Simulation summary

## Ag2AuCsTe2 (C2/m, monoclinic)
r2SCAN+rVV10 results
E_f: -0.43 eV/atom

## chalcopyrite silver gallium telluride
r2SCAN+rVV10 results
average volume per atom: 30.1 Å³/atom
observed: volume 29.51 Å³/atom (diffraction)

## InZn3Zr12 (P4/mmm, tetragonal)
r²SCAN results
K0: 98 GPa

## Sc2Au3 (I4/mmm)
r²SCAN results
unscreened Drude plasma energy: 4.35 eV
minimum unscreened ħω_p over polarizations: 4.01 eV
ħω of the lowest plasmon: 11.49 eV
solar-weighted absorptance of an optically thick sample: 49 %
visible light transmission (VLT) through a 10 nm film: 30 %
width of the hyperbolic region: 0.00 eV